First-principles data

Crystal	Space group	Theory	Volume [Å³/atom]	observed
LaYRhZn	F-43m	r²SCAN	22.9	-
SrPbTe2	R-3m	r2SCAN+rVV10	35.8	-
YMnO3	P63cm	HSE06	12.3	volume 12.41 Å³/atom (293 K, diffraction)
KScO2	R-3m	r²SCAN	13.7	-